Formula & Space group & System & expt. & Method & Remark & Result \\
\hline
Tl$_{2}$Te$_{3}$ (dithallium tritelluride) & Cc, #9 & - & - & r2SCAN+rVV10 & - & mean Bader basin volume (Tl) 31.7 Å³; mean Bader basin volume (Te) 37.1 Å³ \\
strontium indium arsenide Sr$_{3}$In$_{2}$As$_{4}$ & C2/m, #12 & - & - & r2SCAN & doubtful: it includes the strain energy of another functional's geometry & formation energy -1.01 eV per atom \\
YBiO4 & C2/c & electrons & - & HSE06 + spin-orbit coupling & - & Seebeck coefficient at 300 K (doping 1e+18 per cm³) -372 μV/K; Seebeck coefficient at 300 K (doping 1e+19 per cm³) -184 μV/K; Seebeck coefficient at 300 K (doping 1e+20 per cm³) -56 μV/K \\
C10H8CdN6Se2 & P21/c & - & - & r2SCAN+rVV10 & - & bulk modulus 14 GPa \\
Al(001) on a rock salt-type LiF(110) substrate & - & - & - & r2SCAN+rVV10 with HSE06 band edges & - & electron barrier 4.69 eV \\
AuInO2 & R-3m & - & - & r2SCAN & - & volume 14.8 Å³ per atom \\
MoN$_{2}$ (molybdenum dinitride) & P-6m2, #187 & - & - & r2SCAN & - & volume 9.4 Å³ per atom \\
α-oxovanadium(IV) sulfate & - & - & - & r2SCAN+U+rVV10 and HSE06 & - & highest polar longitudinal frequency 1248 cm-1 \\
Sc$_{3}$AsP$_{2}$ & Pnma, #62 & - & - & r2SCAN & - & mean Bader charge (Sc) 1.70 e; mean Bader charge (As) -1.64 e; mean Bader charge (P) -1.73 e \\
isoferroplatinum (Pt$_{3}$Fe) & - & - & volume 14.42 Å³/atom (diffraction) & r2SCANh & - & volume 14.7 Å³ per atom \\
aluminum vanadium oxide AlV$_{2}$O$_{4}$ & I4$_{1}$/amd, #141 & - & - & r2SCAN+U & - & density 4.53 g/cm³ \\
Ba$_{2}$AsI & R3m, #160 & - & - & MACE-MPA-0 (machine-learned potential) & - & lowest optical phonon at the zone centre (negative if imaginary) 47.40 cm⁻¹ \\
Ta2Ni3Ru3 & Pmmm & - & - & r2SCAN & - & magnetic moment 0.05 μB per atom \\
ordered Zr$_{0.75}$Ti$_{0.25}$N & R-3m, #166 & - & - & r2SCAN & - & phonon-limited resistivity at 300 K along the best direction 20.99 μΩ cm \\
Zn$_{2}$Ba$_{2}$AsPO & Cm, #8 & - & - & r2SCAN & - & highest phonon frequency 451 cm-1; highest longitudinal phonon frequency at gamma 451 cm-1; mean phonon frequency 161 cm-1; Debye temperature of the mean phonon frequency 308 K; widest phonon gap 62 cm-1; zero point energy 29.9 meV/atom \\
SrTiO$_{3}$ (strontium titanium trioxide) & P4mm, #99 & $\mathrm{Li_{Sr}}$ center & - & HSE06 & By its imaginary polar vibration the perfect crystal would distort at 0 K, and these numbers are for the undistorted form & transition level above valence band (+1/-1) 0.56 eV; transition level below conduction band (+1/-1) 2.80 eV \\
RbIn2MoF8 & C2/m & - & - & HSE06 & - & sizes of the largest moments within atomic spheres (Mo) 1.72 μB \\
Mn2Fe2AlB4 & Immm & (010) surface & - & r2SCAN & - & surface energy 2.01 J/m² \\
lead cadmium telluride Pb$_{2}$CdTe$_{3}$ & P-3m1, #164 & - & - & N12-SX & - & calculated smallest direct gap 1.283 eV \\
Zn0.9375Cd0.0625S0.5625Se0.4375/Ge on Ge(110) & - & - & - & HSE06 + spin-orbit coupling & this method failed a lab check: barrier for electrons & electron barrier from the first layer into the second 0.040 eV \\
a-Si$_{33.33}$O$_{66.67}$ & - & $\mathrm{B_{Si}}$ center, site average & - & HSE06 & this method failed its lab check; a learned potential made the glass; HSE06 spreads holes too much in silica & transition level above valence band (0/-1) 2.50 eV; transition level below conduction band (0/-1) 4.99 eV \\
cubic SrO(100) covered by orthorhombic SrSn(010) & - & - & - & r2SCAN+rVV10 & this method failed a lab check: work of separation & work of separation 0.480 J/m² \\
Sn3NbS2Se3 & P3m1 & - & - & rVV10 & - & calculated band gap 0.00 eV \\
Sr2ZnTe2F2 & P-4m2 & electrons & - & HSE06 + spin-orbit coupling & - & Seebeck coefficient at 600 K (doping 1e+18 per cm³) -430 μV/K; Seebeck coefficient at 600 K (doping 1e+19 per cm³) -241 μV/K; Seebeck coefficient at 600 K (doping 1e+20 per cm³) -116 μV/K; Seebeck coefficient at 600 K (doping 1e+21 per cm³) -108 μV/K \\